DFT results

compound; space group; system; method; remark; result; measured
SeO2; No. 15; -; HSE06+D3(BJ); doubtful: it relaxed to a cell whose proportions differ from the given one's by over 8%; lowest optical phonon at the zone centre (negative if imaginary) 122.8 cm⁻¹; -
Li2CdIrF8; No. 65; -; r2SCAN; -; net magnetic moment 0.08 μB per atom; -
ordered ZnSn0.5Ge0.5P2; No. 82; -; r2SCAN; -; computed band gap 1.40 eV; -
CrSe2; No. 194; -; HSE06; -; computed least direct gap 0.67 eV; CrSe2 (1H (trigonal prismatic) monolayer, P63/mmc): band gap = 0.75 eV (monolayer, film, nanostructure, scanning tunneling spectroscopy)
TiSiC2; No. 186; ε_[11-20] = -1.5%, uniaxial; MACE-MPA-0 (machine-learned potential); -; "energy relative to the unstrained cell 1.532 meV/atom; uniaxial stress, positive in tension -2.839 GPa"; -
RbFe2Se3; Cmcm; -; r²SCAN+rVV10 and HSE06; -; highest polar longitudinal frequency 316 cm-1; -
Sr2ZnAsP; No. 36; -; r2SCAN; -; "powder d 10.6 pm/V; largest d with pump and harmonic polarised alike 22.8 pm/V; Miller ratio 0.023 pm/V"; -
CuAlSnTe4; No. 82; -; PBEsol; -; "shear modulus (Hill average) 18.10 GPa; Young's modulus (Hill average) 45.46 GPa; elastic constant C11 46.62 GPa; elastic constant C12 23.26 GPa; elastic constant C13 22.98 GPa; elastic constant C33 47.95 GPa"; -